compound & method & volume of the conventional unit cell [Å³] \\
\hline
TlPdF3 (Pm-3m, Z = 1) & experiment & 79.56 \\
Fe2P (P-62m, Z = 3, diffraction) & experiment & 103.1 \\
CdO (Fm-3m, Z = 4, 298 K) & experiment & 103.4 \\
KAlSiO4 (kalsilite, P63, 14 atoms per cell) & experiment & 196 \\
PbSnF4 (tetragonal, P4/nmm, Z = 2) & experiment & 203.3 \\
Tl2SeO4 (Pnma, 28 atoms per cell, diffraction) & experiment & 529.6 \\
RbCuCl3 (α, P63/mmc, Z = 2, 390 K, X-ray powder diffraction) & experiment & 259.6 \\
UTePb2O8 (P21/c, Z = 2, 296 K, diffraction) & experiment & 354.6 \\
CaMgSiO4 (Pnma, Z = 4, diffraction) & experiment & 339.8 \\
NaF (Fm-3m, Z = 4, 298 K) & experiment & 99.25 \\
Ta2Be17 (Th2Zn17 type, R-3m, hexagonal axes, Z = 3) & experiment & 507.7 \\
Nb14S5 (Pnma, 76 atoms per cell, diffraction) & experiment & 1234 \\
Na4Al3Si3BrO12 (P-43n, Z = 2, 293 K, diffraction) & experiment & 712.2 \\
UGa3 (AuCu3 type, Pm-3m, 4 atoms per cell, given as U-U distance) & experiment & 77.31 \\
GdNi5 (D2d, P6/mmm, Z = 1) & experiment & 82.76 \\
TlTeF5 (Pnma, Z = 4, diffraction) & experiment & 501.9 \\
Ba3AlAs3 (Cmce, Z = 8, 200 K, diffraction) & experiment & 1810 \\
Ni2MnIn (Fm-3m, Z = 4, X-ray diffraction) & experiment & 223.7 \\
RbCa2Ta3O10 (Dion-Jacobson, P4/mmm, Z = 1) & experiment & 223.8 \\
SnO2 (P42/mnm, 6 atoms per cell, powder, room-temperature XRD) & experiment & 70.85 \\
MgH2 (P42/mnm, Z = 2, 300 K, synchrotron powder XRD) & experiment & 61.7 \\
Fe3Sn (P63/mmc, Z = 2, powder X-ray diffraction) & experiment & 112.6 \\
C10H7MnN3O5 (P212121, Z = 4, 298 K, diffraction) & experiment & 1035 \\
Na3GaS3 (P21/c, Z = 8, diffraction) & experiment & 1254 \\